Simulation summary

Calculations on hexagonal HfCuGa (P-6m2) with hybrid DFT (HSE06) yield an elastic tensor component C<sub>33</sub> of 213.1 GPa, an elastic tensor component C<sub>44</sub> of 104.2 GPa, a highest Γ-point phonon frequency of the simulation cell of 244.3 cm⁻¹, a polycrystalline Poisson's ratio ν (Hill average) of 0.226, a polycrystalline longitudinal sound velocity of 4.857 km s⁻¹ and a S-wave velocity of the polycrystalline material of 2.890 km s⁻¹.

Calculations on rhombohedral VCo<sub>3</sub>Si<sub>4</sub> (R3) with DFT (PBEsol) yield an elastic tensor component C<sub>33</sub> of 324.4 GPa, an elastic tensor component C<sub>44</sub> of 94.70 GPa, a polycrystalline Poisson's ratio ν (Hill average) of 0.304, a polycrystalline longitudinal sound velocity of 7.300 km s⁻¹, a S-wave velocity of the polycrystalline material of 3.874 km s⁻¹ and a θ<sub>D</sub> from elastic constants of 575.1 K.

Calculations on MnAl2O4 spinel (Fd-3m) with HSE06+D3 (remark: D3 may have made this false) yield an elastic tensor component C<sub>33</sub> of 284 GPa, an elastic tensor component C<sub>44</sub> of 113 GPa and an elastic tensor component C<sub>66</sub> of 113 GPa. When MnAl2O4 (Fd-3m) is measured, the C44 is 124.9 GPa (single crystal, Brillouin scattering).

With hybrid DFT (HSE06), we obtain for CsRbCaFeH6 (P3m1) an elastic tensor component C<sub>33</sub> of 80.50 GPa, an elastic tensor component C<sub>44</sub> of 6.49 GPa, a polycrystalline Poisson's ratio ν (Hill average) of 0.235, a polycrystalline longitudinal sound velocity of 3.316 km s⁻¹, a S-wave velocity of the polycrystalline material of 1.952 km s⁻¹ and a θ<sub>D</sub> from elastic constants of 242.7 K.

Calculations on tetragonal Y<sub>6</sub>In<sub>3</sub>O<sub>2</sub> (I4/mmm) with DFT (r2SCAN) yield an elastic tensor component C<sub>33</sub> of 109.2 GPa, an elastic tensor component C<sub>44</sub> of 29.37 GPa, a polycrystalline Poisson's ratio ν (Hill average) of 0.287, a polycrystalline longitudinal sound velocity of 4.566 km s⁻¹, a S-wave velocity of the polycrystalline material of 2.496 km s⁻¹ and a θ<sub>D</sub> from elastic constants of 284.9 K.

With hybrid DFT (HSE06), we obtain for tetragonal Ru<sub>2</sub>NiPtSi<sub>2</sub> (P4/mmm) an elastic tensor component C<sub>33</sub> of 386.1 GPa, an elastic tensor component C<sub>44</sub> of 99.05 GPa, a polycrystalline Poisson's ratio ν (Hill average) of 0.319, a polycrystalline longitudinal sound velocity of 5.754 km s⁻¹, a S-wave velocity of the polycrystalline material of 2.966 km s⁻¹ and a θ<sub>D</sub> from elastic constants of 424.8 K.

With DFT (PBEsol), we obtain for hexagonal LiRuAs (P-62m) an elastic tensor component C<sub>33</sub> of 107.4 GPa, an elastic tensor component C<sub>44</sub> of 65.40 GPa, a polycrystalline Poisson's ratio ν (Hill average) of 0.318, a polycrystalline longitudinal sound velocity of 5.182 km s⁻¹, a S-wave velocity of the polycrystalline material of 2.679 km s⁻¹ and a θ<sub>D</sub> from elastic constants of 371.7 K.

With DFT (r2SCAN), we obtain for hexagonal HfZrSbP (P-6m2) (lattice fixed to that of HfZrAsP) an elastic tensor component C<sub>33</sub> of 282.6 GPa, an elastic tensor component C<sub>44</sub> of 163.1 GPa, a polycrystalline Poisson's ratio ν (Hill average) of 0.279, a polycrystalline longitudinal sound velocity of 5.731 km s⁻¹, a S-wave velocity of the polycrystalline material of 3.174 km s⁻¹ and a θ<sub>D</sub> from elastic constants of 393.8 K.